Simulation summary

B3 magnesium selenide | MACE-MPA-0 (machine-learned potential) | formation energy from the elements -1.26 eV per atom [measured: MgSe (phase not stated): formation enthalpy = -272.9 kJ/mol]
barium nickel iron oxide (Ba2NiFeO6) [R-3m] | r2SCAN (remark: the magnetic order is undecided) | magnetic moment 0.40 Bohr magnetons per atom
lead metavanadate [P-31m] | r2SCAN | formation energy from the elements -2.23 eV per atom [measured: PbV2O6 (Pnma): formation enthalpy = -1842 kJ/mol (room-temperature solution calorimetry)]
Si2O3(SO4) [Cm] | r²SCAN0 | formation energy from the elements -2.32 eV per atom